## TaNbGe2As2 [P4mm]
DFT (r2SCAN) results
bulk modulus B: 153 GPa

## BiMnO(PO4) [No. 14]
r2SCAN+U results
bulk modulus B: 80 GPa

## Cs2KMn(CN)6 [P21/c]
DFT (r2SCAN) results
bulk modulus B: 16 GPa

## RaMgPH [No. 156]
DFT (r2SCAN) results
bulk modulus B: 43 GPa

## Ca2MnCl6 [No. 148]
r2SCAN+rVV10 results
bulk modulus B: 20 GPa

## K3B6O10Br [No. 160]
DFT (r2SCAN) results
bulk modulus B: 58 GPa

## Sr3Ga2As4 [No. 15]
r2SCAN+rVV10 results
bulk modulus B: 50 GPa

## Mn3Fe2Ge3 [No. 193]
DFT (r2SCAN) results
bulk modulus B: 113 GPa

## LaCuAl4Ge2 [No. 166]
DFT (r2SCAN) results
bulk modulus B: 86 GPa

## LaCoC [P42/mmc]
DFT (r2SCAN) results
bulk modulus B: 114 GPa

## Ba2SrAg6 [No. 191]
DFT (r2SCAN) results
bulk modulus B: 38 GPa

## Mg7Mn5O12 [No. 156]
r2SCAN+U results
bulk modulus B: 163 GPa

## Mn4FeGe3 [P-31m]
DFT (r2SCAN) results
bulk modulus B: 108 GPa

## Sc4AgZn5 [No. 123]
DFT (r2SCAN) results
bulk modulus B: 86 GPa

## IrTa9S20 [P-1]
r2SCAN+rVV10 results
bulk modulus B: 45 GPa

## MgGa2F6 [No. 15]
DFT (r2SCAN) results
bulk modulus B: 31 GPa

## Ti2V2Mo3 [No. 12]
DFT (r2SCAN) results
bulk modulus B: 167 GPa

## MgMnAu6 [No. 12]
DFT (r2SCAN) results
bulk modulus B: 132 GPa

## Lu3ZnPO3F2 [No. 166]
DFT (r2SCAN) results
bulk modulus B: 137 GPa

## MnNi2Cu [No. 123]
DFT (r2SCAN) results
bulk modulus B: 174 GPa

## NaCrTe2 [No. 164]
DFT (r2SCAN) results
bulk modulus B: 39 GPa

## MnCr2SnO6 [No. 146]
rigid-ion Morse (force field) results
bulk modulus B: 189 GPa

## Tl4RaSe7 [Pc]
r2SCAN+rVV10 results
bulk modulus B: 24 GPa

## VSCl [No. 12]
r2SCAN+D4 results
bulk modulus B: 32 GPa

## Ni2Cu4Al9 [P-3m1]
EAM (force field) results
bulk modulus B: 88 GPa

## Zr3CoGa3 [No. 12]
DFT (r2SCAN) results
bulk modulus B: 122 GPa

## Cu3BeTe4 [I-42m]
r2SCAN+rVV10 results
bulk modulus B: 64 GPa

## SrZnPd4 [No. 65]
SevenNet-l3i5 (machine-learned potential) results
bulk modulus B: 98 GPa

## Sr3Rh4Zn4 [I-43m]
DFT (r2SCAN) results
bulk modulus B: 82 GPa

## MnF2 [No. 12]
r2SCAN+U results
bulk modulus B: 95 GPa
expt.: MnF2 (P42/mnm): bulk modulus = 88 GPa

## Sr4PdO6 [No. 167]
DFT (r2SCAN) results
bulk modulus B: 104 GPa

## KHCl2 [No. 140]
DFT (PBEsol) results
bulk modulus B: 16 GPa